| Compound | Space group | Case | Theory | Remark | Computed band gap [eV] | expt. |
|---|---|---|---|---|---|---|
| Ag₂GeP₂ | I4̄2d | - | HSE06 | - | 0.19 | - |
| Be₄CdSe₅ (beryllium cadmium selenide) | P3m1 | - | HSE06 | - | 1.82 | - |
| NaCm(CO₃)₂ | Pmc2₁ | - | r2SCAN | - | 4.09 | - |
| SrY₄S₆ (strontium yttrium sulfide) | Cmcm | - | HSE06 | - | 0.00 | - |
| intermetallic PaCu₄Al₂ | I4/mmm | - | r2SCAN | - | 0.00 | - |
| intermetallic Fe₄Zn₃ | I4/mmm | (101) slab, slab thickness = 8.6 Å | WC | - | 0.00 | - |
| FeP₃O₉ (iron(III) metaphosphate) | P1̄ | - | HSE06 | - | 3.43 | - |
| Sr8BiSb5 | I-4 | - | HSE06 | - | 0.00 | - |
| fergusonite LuNbO4 | C2/c | +2% uniaxial strain along [010] | HSE06 | - | 5.31 | - |
| intermetallic K₂TlBi | Fm3̄m | - | HSE06 | without spin-orbit coupling | 0.79 | - |
| BiTiBO₅ | C2/c | - | HSE06 | - | 3.23 | - |
| Ba5CrN5 | C2/m | - | HSE06 | - | 0.46 | - |
| Mg₅ZnO₆ (magnesium zinc oxide) | P6̄m2 | at p = 8 GPa | r2SCAN | - | 3.47 | - |
| intermetallic Fe₂Ru₃Ir₇ | Fmmm | - | r2SCAN | - | 0.00 | - |
| Ir₂BiO₆ (iridium bismuth oxide) | P3̄1m | (112̄0) slab, slab thickness = 5.3 Å | HISS | not the ground state; doubtful | 0.84 | - |
| Pb₂SeTe | P4/mmm | - | r²SCAN+rVV10 | - | 0.37 | PbSe0.5Te0.5 (alloy, Fm-3m): band gap 0.3 eV (300 K, optical gap) |